Simulation summary

Ag2HgF4 in P43212 by r2SCAN+rVV10 -> formation enthalpy -1.32 eV atom⁻¹
Pt$_{2}$H in P$\bar{6}$m2 by r2SCAN+rVV10 -> net magnetic moment μ 0.00 μ_B/atom
Li5Pb2 in R-3m by r2SCAN, from the Fermi surface -> average unscreened plasma frequency 4.29 eV
Sc$_{2}$(SeO$_{3}$)$_{3}$ in P6$_{3}$/m by r2SCAN+rVV10 -> density 3.69 g cm⁻³, E$_{compound}$ − E$_{competing}$ phases -16 meV per atom, crystal binding energy relative to isolated atoms 4.99 eV atom⁻¹
MnFeAs in P$\bar{6}$2m by DFT-r2SCAN -> net magnetic moment μ 1.60 μ_B/atom
Ti$_{4}$Tc in I4/m by PBEsol+Gutzwiller -> mass enhancement in the Gutzwiller approximation 1.08, Gutzwiller linear specific-heat coefficient γ per f.u. 17.4 mJ/(mol K²), r.m.s. on-site magnetic moment per Cartesian component at the largest-moment site (Gutzwiller method) 1.59 μ_B
cubic CdF$_{2}$, pressurized to 5 GPa by DFT-PBEsol -> V/N 12.6 Å^3/atom; vs observed: CdF2 (Fm-3m) at ambient pressure: volume = 13.03 Å³/atom (diffraction)
ZnP$_{5}$S$_{3}$ in P$\bar{1}$ by r2SCAN+rVV10 -> calculated Kane parameter E$_{p}$ for the transition across the lowest direct bandgap 2.78 eV